DFT results

According to HISS, an aluminum substitutional on copper (Al_{Cu}) in CuBa2O3 [Immm] (1-in-5 replacement) (remark: doubtful: the average over energy may be far from the value at the Fermi level itself, and can even change the other way) has a DOS near EF (about ±0.4 eV) of 0.094 states/eV per atom. According to HISS, RuCoFeGe [P3m1] (periodic 3/3 multilayer) has a DOS near EF (about ±0.4 eV) of 0.211 states/eV per atom, an electron spin polarization in an energy window around EF of 40.25 % and a maximum site-projected spin moment of 3.495 Bohr magnetons. According to r2SCAN+SOC, Fe4BaSb12 [Im-3] has a DOS near EF (about ±0.4 eV) of 0.443 states/eV per atom, a maximum site-projected spin moment of 0.826 Bohr magnetons and a largest absolute orbital contribution to an atom's magnetic moment of 0.050 Bohr magnetons. According to GGA-PBEsol, AlCo2Ir2Ti2Mg [P-4m2] has a DOS near EF (about ±0.4 eV) of 0.441 states/eV per atom, an electron spin polarization in an energy window around EF of 41.25 % and a maximum site-projected spin moment of 0.585 Bohr magnetons. At the GGA-PBEsol level, a neutral missing sulfur atom (V_{S}) in Cu3BaS3 [R-3] (28 atoms per supercell) shows a DOS near EF (about ±0.4 eV) of 0.444 states/eV per atom. According to r2SCAN+rVV10+SOC, a tungsten substitutional on molybdenum (W_{Mo}) (site 3 of 3) in Mo5Nb6Ge [C2/m] (1-in-10 replacement) has a DOS near EF (about ±0.4 eV) of 0.582 states/eV per atom. According to LDA, ordered Ba0.5Sr0.5Mg2AuAg [Amm2] has a DOS near EF (about ±0.4 eV) of 0.509 states/eV per atom and a mixing enthalpy with respect to I4mm BaMg2AuAg and I4mm SrMg2AuAg of 3.367 meV per atom. According to HISS, a neutral scandium-on-indium antisite (Sc_{In}) in In2Sc4O [I4/mmm] (35 atoms per supercell) has a DOS near EF (about ±0.4 eV) of 0.354 states/eV per atom. According to HSEsol, PtTiGe [P-6m2] has a DOS near EF (about ±0.4 eV) of 0.295 states/eV per atom. At the PBEsol+SOC level, L10 CoPt [P4/mmm] (spins parallel) shows a DOS near EF (about ±0.4 eV) of 1.218 states/eV per atom, a maximum site-projected spin moment of 1.786 Bohr magnetons and a largest absolute orbital contribution to an atom's magnetic moment of 0.080 Bohr magnetons. Experimentally, CoPt (P4/mmm) has an ordered moment of 1.7 μB (for Co, on a powder). According to GGA-PBEsol, CuCo2Ta [Fm-3m] has a DOS near EF (about ±0.4 eV) of 0.534 states/eV per atom. At the LDA level, a neutral hydrogen interstitial (H_{i}) in Ru6ScP4 [P-6m2] (33 atoms per supercell) shows a DOS near EF (about ±0.4 eV) of 0.438 states/eV per atom. According to revTPSS, LaAg2AlIn [P4/mmm] has a DOS near EF (about ±0.4 eV) of 0.638 states/eV per atom. At the BEEF-vdW level, NiSi2P3 [Cm] (atomic ordering with Cm symmetry) shows a DOS near EF (about ±0.4 eV) of 0.322 states/eV per atom and a total-energy difference E − E(ordered Imm2) of 53.24 meV per atom. At the GGA-PBEsol level, CoFeMn2 [Amm2] (periodic 1/1 multilayer) shows a DOS near EF (about ±0.4 eV) of 1.301 states/eV per atom. According to GGA-PBEsol, a tungsten substitutional on nickel (W_{Ni}) in awaruite (FeNi3) (1-in-24 replacement) has a DOS near EF (about ±0.4 eV) of 0.930 states/eV per atom, an electron spin polarization in an energy window around EF of -53.42 %, a net spin magnetic moment per cell of 34.74 Bohr magnetons and a maximum site-projected spin moment of 2.857 Bohr magnetons.